| formula | symmetry | system | method | remark | maximum zone-center phonon frequency (no LO-TO splitting) [cm-1] | experimental value |
|---|---|---|---|---|---|---|
| yttrium indium aluminum nitride (YInAl2N4) | I-4 | (001) biaxial strain, ε = +3% | PET-OMAD-S+D3(BJ) (machine-learned potential) | without LO-TO splitting | 679 | - |
| CoSnO2 | P63/mmc | on the lattice of CrSnO2 | HISS | without LO-TO splitting | 593 | - |
| Cs3SbS3 | P213 | - | r2SCAN+rVV10 | without LO-TO splitting | 341 | - |
| scandium manganese germanide (ScMn6Ge6) | P6/mmm | - | r2SCAN meta-GGA | without LO-TO splitting | 344 | - |
| silver arsenide (Ag3As11) | Cm | - | HSE06 hybrid DFT | without LO-TO splitting | 282 | - |
| Ni2In-type strontium difluoride | - | - | r2SCAN meta-GGA | has imaginary modes; without LO-TO splitting | 376 | SrF2 (fluorite, Fm-3m): highest zone-centre phonon 383 cm⁻¹ (300 K) |
| Cd4SnS3Se2 | Imm2 | same cell size and shape as Pb4SnS3Se2 | r2SCAN meta-GGA | without LO-TO splitting | 256 | - |
| La2O2Te (lanthanum oxytelluride) | I4/mmm | +0.75% [110] uniaxial strain | r2SCAN meta-GGA | without LO-TO splitting | 418 | - |
| B-type yttrium(III) oxide | - | - | SevenNet-0+D3(BJ) (machine-learned potential) | without LO-TO splitting | 596 | Y2O3 (Ia-3): highest zone-centre phonon 592 cm⁻¹ (powder, Raman) |
| BN (boron nitride) | F-43m | +3.6% [001] uniaxial strain | HISS | without LO-TO splitting | 1088 | unstrained BN (zinc blende (cubic), F-43m): highest zone-centre phonon 1056 cm⁻¹ (Raman scattering) |
| C2GeSi9 | P3m1 | - | GFN1-xTB (tight binding) | without LO-TO splitting | 657 | - |
| Pb4ZnS4Se | R3m | - | SevenNet-0 (machine-learned potential) | without LO-TO splitting | 253 | - |
| AgCuAl2Te4 | I-4 | - | r2SCAN+rVV10 | without LO-TO splitting | 325 | - |
| lanthanum platinum iodide (LaPtI) | P-3m1 | +2.25% (0001) biaxial strain, out-of-plane dimension fixed | HSE06+D3 | without LO-TO splitting | 164 | - |
| SbSe2 | C2/m | - | r2SCAN+rVV10 | without LO-TO splitting | 261 | - |
| ZnAl4P4S | R3m | same cell size and shape as ZnGa4P4S | HSE06 hybrid DFT | without LO-TO splitting | 488 | - |
| CrB4 (chromium tetraboride) | Immm | -1.6% [100] uniaxial strain | MACE-MPA-0 (machine-learned potential) | without LO-TO splitting | 880 | - |
| ordered Ti0.5Zr0.5Cu | P4mm | same cell size and shape as HfZrCu2 | HSE06 hybrid DFT | without LO-TO splitting | 245 | - |
| ScMo2O7F | P2/c | - | r2SCAN meta-GGA | without LO-TO splitting | 937 | - |
| LiIn3As2S2 | P-4m2 | - | DFT (PBEsol) | without LO-TO splitting | 382 | - |
| RuB2 (ruthenium diboride) | Pmmn | sheared by +1.5% between the [001] and [100] axes | HSE06 hybrid DFT | without LO-TO splitting | 855 | - |
| ZnNi2O4 | I41/a | - | r2SCAN+U | without LO-TO splitting | 668 | - |
| B3AlP3As | Amm2 | - | SevenNet-0 (machine-learned potential) | without LO-TO splitting | 639 | - |
| KSb2 | C2/m | - | r2SCAN+rVV10 | without LO-TO splitting | 170 | - |